Computed values

When Na₁₅Sn₄ [I4̄3d] is calculated with r2SCAN, the ⟨V_Bader⟩(Na) is 13.4 Å3 and the ⟨V_Bader⟩(Sn) is 89.3 Å3.
When the (001) surface of V7Ga [I4/mmm] (ending in VGa over 2 V and, on the other side, ending in 2 V over 2 V and 2 V) is calculated with r2SCAN, the avg. surface energy γ_s is 2.00 J m-2 and the average isotropic surface stress (positive = tensile) is 1.7 N/m.
When MgZnAl₂Sb₂Te₂ [P3m1] is calculated with r2SCAN, the net spin moment is 0.00 Bohr magnetons per atom.
When C14H10CuN2O11Sr [P-1] is calculated with HSE06, the highest Cu on-site moment magnitude within atom-centered spheres is 0.74 μB.
We ran r2SCAN on a substitutional O impurity at the N site in Ba₂IrGaN [P4/mmm] (12.5% O) (remark: doubtful: the cells may differ in a second way, such as a distortion that only some of them made, so their differences needn't come from the stated change) and found that its a is 5.884 Å, its lattice constant c is 3.754 Å and its relative change in volume per atom is 0.637 %.
We ran r2SCAN on RbS₂IO₈ [C2/m] and found that its stiffness matrix element C44 is 9.2 GPa, its stiffness matrix element C55 is 7.4 GPa, its stiffness matrix element C66 is 4.7 GPa, its stiffness matrix element C15 is 2.6 GPa, its stiffness matrix element C25 is -3.8 GPa and its stiffness matrix element C35 is -2.2 GPa.
We ran HSE06 on a learned potential's paths on migration of the Cd interstitial in HgCd₂O₃ [R3̄m] (ion charge: 2, path: the easiest) and found that its migration barrier is 0.38 eV.
When Ba₂In₂Sn₅ [P4/mmm] is calculated with r2SCAN, the mean Bader effective charge Q_B of Ba is 1.19 e, the mean Bader effective charge Q_B of In is -0.25 e and the mean Bader effective charge Q_B of Sn is -0.38 e.
When Sc3Ni3In [Cmcm] is calculated with r2SCAN, the average volume per atom is 17.0 A^3/atom.
When RbAuBr₄ (rubidium tetrabromoaurate(III)) [P2₁/c] is calculated with r2SCAN+rVV10, the mean Bader effective charge Q_B of Rb is 0.86 e, the mean Bader effective charge Q_B of Au is 0.52 e and the mean Bader effective charge Q_B of Br is -0.35 e.
When TaMoN [P4/nmm] is calculated with rSCAN, the average volume per atom is 12.3 A^3/atom. In the lab, TaMoN (P4/nmm) shows a volume of 12.34 Å³/atom (diffraction).
We ran DD-r2SCANH with spin-orbit coupling on CsLiZnTe2 [I-4m2] and found that its energy by which the lowest direct gap exceeds the band gap with the DD-r2SCANH functional is 0.00 eV.